CdLa2MnO6 (R-3); HSE06; lattice constant a 5.765 Å; lattice constant c 13.40 Å; density 6.990 g/cm³; mean distance to the nearest neighbour 2.027 Å
Ru5Sn7 (I4mm), In-on-Sn substitution (site 3 of 3), 1 in every 21 substituted; r2SCAN; lattice constant a 8.629 Å; lattice constant c 6.307 Å; mean distance from the doped site to its 5 nearest neighbours 2.775 Å; change in volume per atom -0.055 %
In2IrMg4Ni (P-6m2), Al-on-Mg substitution (next to 3 In, 3 Ir, 4 Mg and 1 Ni), 25% Al doping; r2SCAN; lattice constant a 4.521 Å; lattice constant c 8.253 Å; mean distance from the doped site to its 11 nearest neighbours 2.900 Å; change in volume per atom -3.209 %
NbO4Tl3 (Imm2), at a pressure of 6 GPa; r2SCAN; lattice constant a 5.939 Å; lattice constant b 8.043 Å; lattice constant c 6.129 Å; density 8.736 g/cm³; mean distance to the nearest neighbour 2.047 Å; shortest distance from Tl to its first shell of neighbours 2.387 Å
C2N2S2Se (Pnma), at a pressure of 1.5 GPa; r2SCAN+D3(BJ); lattice constant a 9.440 Å; lattice constant b 12.55 Å; lattice constant c 4.159 Å; density 2.631 g/cm³; mean distance to the nearest neighbour 1.460 Å; shortest distance from N to its first shell of neighbours 1.163 Å; vs lab value: C2N2S2Se (Pnma): a = 9.89, b = 13.036, c = 4.423 Å (diffraction structure refinement, on the paper's own axes)
AgCuHgSe4Si (I-4); HSE06; lattice constant a 5.831 Å; lattice constant c 11.44 Å; density 6.115 g/cm³; mean distance to the nearest neighbour 2.406 Å
brookite TiO2 (Pbca); r2SCAN; lattice constant a 5.150 Å; lattice constant b 9.195 Å; lattice constant c 5.459 Å; density 4.104 g/cm³; mean distance to the nearest neighbour 1.889 Å; vs lab value: a = 9.19 Å (oP24, on the paper's own axes), density = 4.13 g/cm³ (brookite, specific gravity)
AgC2KN2 (R-3m), -1% strain applied along the [1-100] axis; PBEsol; lattice constant a 4.152 Å; lattice constant c 27.92 Å; density 2.362 g/cm³; mean distance to the nearest neighbour 1.587 Å; shortest distance from Ag to its first shell of neighbours 2.007 Å; longest distance from Ag to its first shell of neighbours 2.007 Å; vs lab value: unstrained AgC2KN2 (P-31c): density = 2.36 g/cm³